Computed values

Compound; Symmetry; Theory; Remark; Result; measured
VSe2Br2; P-1, triclinic; r2SCAN+rVV10; -; "largest local moment 1.30 Bohr magnetons; net magnetization 0.00 T; E(lowest non-FM order) − E(FM) -22.5 meV per magnetic atom"; -
Sc2C (discandium carbide); R-3m, rhombohedral; DFT-r2SCAN; the magnetic order is undecided; "largest local moment 0.02 Bohr magnetons; net magnetization 0.04 T; abs((N_↑ − N_↓)/(N_↑ + N_↓)) at EF 37 %"; -
CrTiO4; I41md, tetragonal; r2SCAN+U; -; "largest local moment 1.84 Bohr magnetons; E(lowest non-FM order) − E(FM) 23.8 meV per magnetic atom"; -
lanthanum orthoferrite (LaFeO3); -; r2SCAN+U; -; "largest local moment 3.93 Bohr magnetons; net magnetization 0.00 T; E(lowest non-FM order) − E(FM) -239 meV per magnetic atom"; ordered moment = 4.6 μB (orthorhombic perovskite, for Fe), saturation magnetisation = 0.008294 T (weak ferromagnetism of canted antiferromagnet)
Sr4RuO6; R-3c, rhombohedral; DFT-r2SCAN; -; "largest local moment 1.17 Bohr magnetons; net magnetization 0.00 T; E(lowest non-FM order) − E(FM) -7 meV per magnetic atom"; -
ScMn2Ge2; I4/mmm, tetragonal; DFT-r2SCAN; -; "largest local moment 3.31 Bohr magnetons; net magnetization 0.00 T; abs((N_↑ − N_↓)/(N_↑ + N_↓)) at EF 0.00 %; E(lowest non-FM order) − E(FM) -36 meV per magnetic atom"; -
IrVO4; I41md; r2SCAN+U; -; "largest local moment 0.82 Bohr magnetons; abs((N_↑ − N_↓)/(N_↑ + N_↓)) at EF 70 %"; -
NiRu3Pt3; Pnma, orthorhombic; DFT-r2SCAN; -; "largest local moment 0.96 Bohr magnetons; net magnetization 0.00 T; abs((N_↑ − N_↓)/(N_↑ + N_↓)) at EF 0.00 %; E(lowest non-FM order) − E(FM) -7 meV per magnetic atom"; -
AgMn6(P3O10)(P2O7)2; P21/m, monoclinic; r2SCAN+U; the magnetic order is undecided; "largest local moment 4.27 Bohr magnetons; net magnetization 0.13 T; E(lowest non-FM order) − E(FM) -1 meV per magnetic atom"; -
MnPtO4; P2/c, monoclinic; r2SCAN+U; -; "largest local moment 2.58 Bohr magnetons; net magnetization 0.00 T; E(lowest non-FM order) − E(FM) -7.7 meV per magnetic atom"; -
Ti4Cd3; I4/mmm, tetragonal; DFT-r2SCAN; the magnetic order is undecided; "largest local moment 0.98 Bohr magnetons; net magnetization 0.22 T; abs((N_↑ − N_↓)/(N_↑ + N_↓)) at EF 29 %; E(lowest non-FM order) − E(FM) 1 meV per magnetic atom"; -
PbMn8Si15O40; P-1, triclinic; r2SCAN+U; the magnetic order is undecided; "largest local moment 4.19 Bohr magnetons; net magnetization 0.00 T; E(lowest non-FM order) − E(FM) -2.7 meV per magnetic atom"; -
LaGeNbSe5; P1; r2SCAN+rVV10; -; "largest local moment 0.53 Bohr magnetons; net magnetization 0.00 T; abs((N_↑ − N_↓)/(N_↑ + N_↓)) at EF 0.00 %; E(lowest non-FM order) − E(FM) -6 meV per magnetic atom"; -
Ta4FeGa; P4/mmm, tetragonal; DFT-r2SCAN; -; "largest local moment 2.30 Bohr magnetons; net magnetization 0.00 T; abs((N_↑ − N_↓)/(N_↑ + N_↓)) at EF 0.00 %; E(lowest non-FM order) − E(FM) -7 meV per magnetic atom"; -
Mn2GaSb; P4/nmm, tetragonal; DFT-r2SCAN; -; "largest local moment 3.90 Bohr magnetons; net magnetization 0.00 T; abs((N_↑ − N_↓)/(N_↑ + N_↓)) at EF 0.00 %; E(lowest non-FM order) − E(FM) -49 meV per magnetic atom"; -
MnCuZnP2; P3m1, trigonal; r2SCAN+rVV10; -; "largest local moment 4.00 Bohr magnetons; net magnetization 0.63 T; abs((N_↑ − N_↓)/(N_↑ + N_↓)) at EF 70 %; E(lowest non-FM order) − E(FM) 44 meV per magnetic atom"; -